r2SCAN+rVV10 with HSE06 band edges run on fcc Pd(100) contact on olivine-type Ca₂GeO₄(010) (remark: this method failed a lab check: a barrier's change between two metals on one substrate) finished: ΦBn = 1.96 eV, ΦBp = 3.49 eV
r2SCAN run on Na₂InAlSe₄ in No. 121 finished: magnetic moment per atom = 0.0 μ_B/atom
r2SCAN+rVV10 run on AgBiSnSe₄ in No. 74 finished: elastic constant C11 = 79.3 GPa, elastic constant C12 = 38.9 GPa, elastic constant C13 = 49.4 GPa, elastic constant C22 = 78.7 GPa, elastic constant C23 = 52.1 GPa, elastic constant C33 = 61.9 GPa
r2SCAN+rVV10 with HSE06 band edges run on rhombohedral Ni₃S₂(101̄1) contact on trigonal MgAl₂C₂(0001) (remark: this method failed a lab check: a barrier's change between two metals on one substrate) finished: ΦBn = 2.08 eV, ΦBp = 0.450 eV
r2SCAN+rVV10 run on MoO(P₂O₇) in No. 12 finished: bulk elastic modulus = 64 GPa
HSE06 run on Ag2InGaSe4 in I-42m finished: computed VBM–CBM gap = 0.8 eV; vs observed: AgGa0.5In0.5Se2 (alloy, I-42d): band gap = 1.4 eV (optical transmission edge)
r2SCAN run on LaAm₅N₆ in No. 12 finished: electric field gradient Vzz at La = 1.99 ×10²¹ V/m², electric field gradient asymmetry η at the lanthanum nucleus = 0.84, La NQCC (absolute value) = 9.92 MHz, highest pure quadrupole resonance frequency of lanthanum = 1.97 MHz
r2SCAN run on Pt₃Cu₂Al in No. 65 finished: atomic volume = 14 Å³/atom
r2SCAN with spin–orbit coupling run on WMo₂Te₂Se₄ in No. 156, p-type carriers (remark: The undoped crystal's own electrons and holes change the coefficient by 10 μV/K or more up to 10¹⁹ per cm³ at 600 K and up to 10²⁰ at 900 K, and the second set's often at heavier doping and lower temperature too. Those values, of which some even have their sign reversed, hang on the gap, and on giving electrons and holes the same relaxation time. r2SCAN usually makes a gap too narrow. HSE06 gives these bands a gap of 0.69 eV) finished: thermoelectric power (TEP) at 900 K with doping of 1e+18 per cubic centimetre = -122 uV/K, thermoelectric power (TEP) at 900 K with doping of 1e+19 per cubic centimetre = 82 uV/K, thermoelectric power (TEP) at 900 K with doping of 1e+20 per cubic centimetre = 302 uV/K, thermoelectric power (TEP) at 900 K with doping of 1e+21 per cubic centimetre = 131 uV/K
r2SCAN run on CaTaRh₂ in No. 123, (100)-oriented surface, a half layer of Rh termination above CaTa finished: vacuum work function = 3.7 eV
r2SCAN run on MnBiVO₅ in No. 1 finished: largest atomic spin magnetic moment = 4.240 μ_B
r2SCAN+rVV10 run on Tl₂MnUTe₄ in No. 10 finished: electric field gradient Vzz at Mn = 1.37 ×10²¹ V/m², electric field gradient asymmetry η at the manganese nucleus = 0.32, Mn NQCC (absolute value) = 10.9 MHz, highest pure quadrupole resonance frequency of manganese = 3.21 MHz
r2SCAN run on TiRhZnIn in F-43m finished: electron occupation of the 3d subshell per titanium atom = 3.0, Ti 3d-band center vs. EF (occupied states) = -1.65 eV, electron occupation of the 4d subshell per rhodium atom = 8.4, Rh 4d-band center vs. EF (occupied states) = -2.61 eV, electron occupation of the 3d subshell per zinc atom = 9.9, Zn 3d-band center vs. EF (occupied states) = -7.79 eV
r2SCANh run on NaSrCaGeN₃ in No. 12 finished: computed minimum direct energy gap = 3.15 eV, crystallographic density Dx = 4.24 g/cm3, energy above the convex hull of competing phases = -1 meV per atom
r2SCAN run on B4 ZnO, aluminum-for-zinc substitution paired with a vacant oxygen site finished: binding energy (positive = bound) for Al_Zn (q = +1) + Va_O (q = +2) -> (Al_Zn-Va_O) (q = +3) = -1.10 eV, binding energy (positive = bound) for Al_Zn (q = +1) + Va_O (q = 0) -> (Al_Zn-Va_O) (q = +1) = -1.04 eV
r2SCAN run on UOs2 in P63/mmc finished: reflectivity for light of wavelength 450 nm = 62 %, reflectivity for light of wavelength 550 nm = 62 %, reflectivity for light of wavelength 633 nm = 63 %, reflectivity for light of wavelength 650 nm = 63 %